Calculated properties

SbTeSe₃ (space group P2₁/m) | r²SCAN+rVV10 | cell volume per atom 31.8 Å^3/atom
monoclinic hafnium dioxide, F substituting for O neighboring a H interstitial | PBE0 | charge-state transition level (0/2+) referenced to the VBM 4.15 eV | charge-state transition level (2-/0) referenced to the VBM 5.92 eV
Co₄La₃ (space group Immm) | r2SCAN | resistivity–mean free path product along the worst axis 160 ×10⁻¹⁶ Ω m²
sulfur(IV) oxide (space group P2₁), at a pressure of 3 GPa | rVV10 (remark: without LO-TO splitting) | top zone-centre optical mode 1210 1/cm; vs expt.: SO2 (Aea2) at ambient pressure: highest zone-centre phonon = 1322 cm⁻¹ (infrared absorption)
Ti₂TaS₂Se₄ (space group Cm) | r²SCAN+D3(BJ) | bulk modulus 41 GPa
CdPb₃Se₄ (space group Amm2), at a pressure of 2 GPa | HSE06 | calculated bandgap 0.77 eV
BaMn2Al9 (space group P6/mmm) | r2SCAN | shortest Mn–Al distance 2.34 Å | shortest Ba–Al distance 3.62 Å
Al₂VTi₃ (space group Cmmm) | r2SCAN | modulus of elasticity in shear 48.3 GPa | Young's modulus (Y) 128 GPa | transverse contraction ratio 0.33 | D_calc 4.34 g/cm3 | inverse volume compressibility 123 GPa | universal elastic anisotropy (A_U) 5.3
ZnBi₂O₄ (space group P4₂/mbc) | r²SCANh | clamped-ion dielectric permittivity ε(∞) 4.72 | lowest Γ-point optical vibrational wavenumber -32 1/cm | frequency of the highest optical mode at the Γ point (LO–TO splitting included) 715 1/cm
MgAg₂C₂O₆ (space group R3̄), lattice parameters set to Na₂MgC₂O₆ values | rSCAN | effective mass of electrons 0.58 m₀
SiGe (space group Pmma) | LDA | bulk modulus 80 GPa
Pb₄O₂SBr₂ (space group C2/m), 2D sheet, 2-layer-thick film | HSE12+SOC | calculated smallest direct gap 2.691 eV | harmonic average of the effective mass of holes over crystal directions 0.947 m₀
rock-salt cerium mononitride | r2SCAN | magnetic moment 0.34 μB per atom
WBi₂Te₅ (space group P1̄) | r²SCAN+rVV10 | D_calc 8.08 g/cm3 | E_compound − E_competing phases 39 meV per atom | E_coh per atom 3.42 eV atom⁻¹ | Fermi-level density of states 0.07 per eV per atom
W2Se3S (space group P-6m2) | r²SCAN+rVV10 and r²SCAN | Frohlich coupling strength for holes 0.014 | E_b (hole polaron) 0.46 meV | polaronic hole mass 0.77 m₀
BiPd₃Ba (space group Imma) | r²SCAN+rVV10 | magnitude of the Bi quadrupole coupling constant 280 MHz | highest pure quadrupole resonance frequency of bismuth 46.4 MHz
Al₂In₃P₂Sb₃ (space group R3m), lattice parameters set to In₃Al₂As₂Sb₃ values | PBEsol | calculated bandgap 0.00 eV
amorphous 61SiO₂-39BaO (mol%) | r²SCAN+rVV10 (remark: a learned potential made the glass) | high-frequency dielectric constant ε_∞ 2.67 | ε(0) 9.78
Zn₃PdCa₃ (space group C2/m) | r2SCAN | bare conduction-electron plasma energy E_p 3.72 eV | minimum Drude plasma frequency over polarization directions 2.67 eV | lowest-energy plasmon 10.95 eV | plasmonic figure of merit −ε′/ε″ at 633 nm 1.1 | absorptance averaged over the solar spectrum in the opaque limit 29 % | visible light transmittance of a 10 nm film 40 %
Bi₄Pd₄Sr₃ (space group Immm) | r²SCAN+rVV10 | resistivity–mean free path product along the worst axis 33.7 ×10⁻¹⁶ Ω m²
wurtzite-kesterite ZnAg₂SiS₄, (010) plane strained biaxially by +1.5% | r2SCAN | calculated smallest direct gap 2.284 eV; vs expt.: unstrained ZnAg2SiS4 (monoclinic, Pc): band gap = 3.28 eV (direct)
Cs5U2S4AtCl8 (space group Immm) | r²SCAN+rVV10 | U-site μ_spin magnitude (incl. SOC) 1.76 μ_B
LaYAu4 (space group C2/m) | r2SCAN | calculated bandgap 0.00 eV
Sn₉Si (space group R3m) | BLYP | calculated bandgap 0.00 eV